DFT results

Within HSE06 + spin-orbit coupling, Ba2ZrTiN4 [P4mm] is found to have a Seebeck coefficient α at 900 K without doping of -446 μV/K.

BeGeN2 [I-42d] was studied in r2SCAN with HSE06 band edges, where its p-type doping limit above the VBM equals 1.08 eV and its EC − EF at the n-type dopability limit equals 1.28 eV.

the Nb–GaSb (110) interface was studied in r2SCAN with HSE06 band edges (remark: this method failed a lab check: a barrier's change between two contacts on one III–V crystal; this method failed a lab check: a barrier's change between two nitrides or other such compounds on Si or Ge), where its n-SBH equals 0.23 eV and its p-SBH equals 0.30 eV.

half-Heusler YPdBi [F-43m] was studied in r2SCAN, where its phonon contribution to the Helmholtz free energy (T = 50 K) equals 21 meV atom⁻¹, its phonon contribution to the Helmholtz free energy (T = 100 K) equals 15 meV atom⁻¹, its phonon contribution to the Helmholtz free energy (T = 200 K) equals -11 meV atom⁻¹, its phonon contribution to the Helmholtz free energy (T = 298 K) equals -48 meV atom⁻¹, its phonon contribution to the Helmholtz free energy (T = 600 K) equals -207 meV atom⁻¹ and its phonon contribution to the Helmholtz free energy (T = 1000 K) equals -478 meV atom⁻¹.

Within r2SCAN, RhPtAs [F-43m] is found to have a L* value of 76, an a* of 7, a color parameter b* of 9 and a chroma (C*ab) of 12.

Within r2SCAN, Sc3CoGa3Sn2 [P-62m] is found to have a Sc 3d PDOS at EF (states/eV/Sc atom) of 0.56, a Co 3d PDOS at EF (states/eV/Co atom) of 0.67, a Ga 4s PDOS at EF (states/eV/Ga atom) of 0.041, a Ga 4p PDOS at EF (states/eV/Ga atom) of 0.13, a Sn 5s PDOS at EF (states/eV/Sn atom) of 0.015 and a Sn 5p PDOS at EF (states/eV/Sn atom) of 0.12.

Within r2SCAN, WC-type NbN [P-6m2] is found to have a density of states at the Fermi level of 0.083 per eV per atom.

NiPtZn2 [I4/mmm] was studied in r2SCAN, where its ε2 at 0.5 eV excluding the intraband (Drude) term equals 25, its ε2 at 0.75 eV excluding the intraband (Drude) term equals 19, its ε2 at 1 eV excluding the intraband (Drude) term equals 18, its ε2 at 1.25 eV excluding the intraband (Drude) term equals 20, its ε2 at 1.5 eV excluding the intraband (Drude) term equals 19 and its ε2 at 2 eV excluding the intraband (Drude) term equals 15.

Within r2SCAN, Ca2ZnSnO5 [Cmc2_1] (300 K) is found to have a lattice thermal conductivity of 4.1 W/mK, an isotopically pure κph of 4.1 W/mK, a lattice thermal conductivity of a polycrystal with 100 nm grains of 3.3 W/mK, a lattice thermal diffusivity αL of 1.5 mm²/s, a ρc_v of 2.63 MJ/(m³ K) and an anharmonic phonon linewidth as a percentage of phonon frequency (weighted by heat capacity) of 2.6.

Within r2SCAN+U, Li4FeSi2O7 [Cc] is found to have a Fe atomic magnetic moment μ(Fe) of 3.33 μB.

a cubic TiC (100)/rock-salt NdSb (100) junction, fit 2 was studied in r2SCAN+rVV10, where its separation work equals 1.56 J/m2, its closest atomic contact across the interface equals 2.24 Å and its work function of the film minus that of the substrate equals 0.718 eV.

Na2CO3 [C2/m] was studied in r2SCAN shifted to the HSE06 gap, where its n(589 nm) at 37° from c equals 1.43, its refractive index n along [010] at λ = 589 nm equals 1.58 and its refractive index for 589 nm light polarised at an angle of 24° to the a-axis equals 1.59. In experiments on it, the refractive index is 1.535 (powder).

LaScNi2Al4 [Amm2] was studied in PBEsol, where its lowest zone-center optical phonon frequency (negative if imaginary) equals 115.7 cm^-1, its electron-phonon coupling strength λ equals 0.935 and its mean free path of electrons at 300 K equals 3.289 nm.

Li2PbO3 [C2/c] was studied in r2SCAN, where its static dielectric constant κ equals 39.0.

Within r2SCAN, the (001) surface of ScInGa2 [P4/mmm] (ending in 2 Ga over ScIn) is found to have a workfunction of 4.59 eV.

Within r2SCAN+rVV10, K3Pb2US6 [C2/m] is found to have a magnetic moment per atom of 0.08 μB/atom.

Ti2HfGa5 [I4mm] (on the lattice of Sc2HfGa5) was studied in PBEsol, where its N(E) within ~0.2 eV of EF equals 0.602 states/eV per atom.

Within DD-RSH-CAM, chalcopyrite MgSiP2 is found to have a calculated VBM–CBM gap of 2.18 eV. In experiments on it, the band gap is 2.34 eV (chalcopyrite, UV-vis-NIR transmittance).

Cu2MgF6 [Pnnm] (300 K) was studied in r2SCAN, where its a-axis phonon thermal conductivity κph equals 3.3 W/mK, its κL along b equals 4.0 W/mK and its c-axis lattice thermal conductivity equals 6.3 W/mK.

Within r2SCAN, Mg2VN3 [Cmc2_1] is found to have a magnitude of the V quadrupole coupling constant of 5.14 MHz and a highest-frequency V NQR line of 1.05 MHz.

CuCoAlO4 [P41] was studied in r2SCAN+U, where its ⟨q_Bader⟩(Cu) equals 1.24 e, its ⟨q_Bader⟩(Co) equals 1.50 e, its ⟨q_Bader⟩(Al) equals 2.58 e and its ⟨q_Bader⟩(O) equals -1.33 e.

Mg2Mn2S3Te [R3m] was studied in PBEsol, where its cell volume per atom equals 24.2 Å³/atom.

Within r2SCAN, LaTeS [P4/nmm] is found to have a second-highest principal plasma energy divided by the highest of 1, a fraction of incident solar radiation absorbed by a flat surface of 49 %, a visible light transmittance of a film 10 nm thick of 75 %, a negative of the ratio of the real to the imaginary part of the permittivity at 633 nm of 0.00, a spectral reflectance at 633 nm of 49 % and a reflectance difference between polarizations at 633 nm of 33 points.

Within HSE06, Cs2SiH6 [P-3m1] is found to have a calculated VBM–CBM gap of 3.26 eV.